Simulation summary

* LiCaSb (Pnma), 121Sb nuclear gamma resonance (NGR) spectrum: r²SCAN isomer shift against InSb (Sb) 1.80 mm/s, quadrupole coupling (Sb) -2.09 mm/s, field gradient Vzz (Sb) 4.77 ×10²¹ V/m², field gradient's asymmetry (Sb) 0.20
* AgFeOSe (P4/nmm): r²SCAN magnetic moment 0.00 μB per atom
* hexagonal V2AlC (0001) on top of hexagonal LiNbO2 (0001): r²SCAN+rVV10 shortest distance across 3.03 Å, interface dipole 3.26 eV
* CaCo2Si2 (I4/mmm): PBEsol bulk modulus 124 GPa
* rutile SnO2 (P42/mnm): PBEsol volume 12.2 Å³ per atom; vs measured: volume 11.91 Å³/atom (diffraction)
* NaIrS2 (R-3m): r²SCAN+rVV10 volume 17.5 Å³ per atom
* Ag3Sn (Pm-3m): r²SCAN bulk modulus 88 GPa
* BaAgAs2 (Cmcm): r²SCAN+rVV10 mean Bader basin volume (Ba) 26.7 Å³, mean Bader basin volume (Ag) 20.2 Å³, mean Bader basin volume (As) 26.4 Å³